DFT results

compound, symmetry, system, method, remark, highest zone-center phonon frequency [cm⁻¹], experiment
TeSe2, R-3m, -, r2SCAN+rVV10, without LO-TO splitting, 226, -
NiAs2O6, P-31m, -, r2SCAN+U, without LO-TO splitting, 751, -
Ag2Zn3, P-3m1, -, hybrid DFT (HSE06), without LO-TO splitting, 190, -
Li4RaSb2, R-3m, -, PET-MAD-S 1.6 (machine-learned potential), without LO-TO splitting, 359, -
VReFe4, F-43m, -, PET-OMat-S (machine-learned potential), without LO-TO splitting, 385, -
CrB-type YSi, Cmcm, uniaxial strain ε = +1.6% along [100], hybrid DFT (HSE06), without LO-TO splitting, 350, -
antiperovskite Li3OBr, Pm-3m, -, DFT (r2SCAN), without LO-TO splitting, 463, -
Mn2O3, R-3, -1% biaxial strain in the (0001) plane, DFT (r2SCAN), without LO-TO splitting, 608, -
C4H10F4GeS2, P2_1/c, -, r2SCAN+D3(BJ), without LO-TO splitting, 3190, -
Ba2CdTe2F2, P-4m2, -, PBE0, without LO-TO splitting, 252, -
LiHfIrGe, F-43m, -, DFT-PBEsol, without LO-TO splitting, 398, -
Mg2ZrPd, P4/mmm, -, SevenNet-0 (machine-learned potential), doubtful: it relaxed to a cell whose proportions differ from the given one's by over 8%; without LO-TO splitting, 270, -
Sr2CaTe3, P-3m1, -, DFT-PBEsol, without LO-TO splitting, 198, -
Zn2CdHgS3Se, Amm2, +2.25% isotropic strain within the (100) plane, hybrid DFT (HSE06), without LO-TO splitting, 289, -
Ga4AlNSb4, R3m, -, SevenNet-0 (machine-learned potential), without LO-TO splitting, 566, -
CdTiSeO6, P312, on the lattice of CdTiTeO6, DFT (r2SCAN), without LO-TO splitting, 662, -
SrBiSbO6, P-31c, -, DFT (r2SCAN), without LO-TO splitting, 644, -
Ir2MnGa, P4/mmm, in the unit cell of Ir2ZnGa, hybrid DFT (HSE06), without LO-TO splitting, 297, -
wurtzite ZnTe, P6_3mc, -, bond-order (force field), without LO-TO splitting, 242, ZnTe (F-43m): highest zone-centre phonon 176.8 cm⁻¹ (inelastic neutron scattering at room temperature)
Hg2WO4, C2/c, -, r2SCAN+rVV10, without LO-TO splitting, 908, -
Na2TiCrSe4, P2/m, -, DFT-PBEsol, without LO-TO splitting, 279, -
In4As2NP, Cm, at 0.5 GPa, PET-MAD-S 1.6 (machine-learned potential), without LO-TO splitting, 456, -
SrTiO3, R-3, "+3% biaxial strain in (10-10), no Poisson relaxation", DFT (r2SCAN), without LO-TO splitting, 672, "unstrained SrTiO3 (cubic perovskite, Pm-3m): highest zone-centre phonon 546 cm⁻¹ (earlier experimental reports)"
La2Pt4ZnAg3, C222, "+2% biaxial strain in the (100) plane, other dimensions held", SevenNet-l3i5 (machine-learned potential), without LO-TO splitting, 156, -
In3Al3P5Sb, Cm, -, hybrid DFT (HSE06), without LO-TO splitting, 431, -
TaGe, Fm-3m, -, DFT (LDA), without LO-TO splitting, 249, -
Ga5P4As, Imm2, -, DFT (r2SCAN), without LO-TO splitting, 386, -
K3PS4, Pnma, -, r2SCAN+rVV10, without LO-TO splitting, 569, -
Sr2MgAs2, Cmc21, -, r2SCAN+rVV10, without LO-TO splitting, 286, -
W2RuPt, Pmmm, -, DFT-PBEsol, without LO-TO splitting, 225, -
CsTiO6Cl, P312, +1.2% isotropic strain within the (0001) plane, DFT-PBEsol, without LO-TO splitting, 725, -
Mg4ZnS3Se2, R3m, "+1% biaxial strain in (0001), no Poisson relaxation", DFT-PBEsol, without LO-TO splitting, 384, -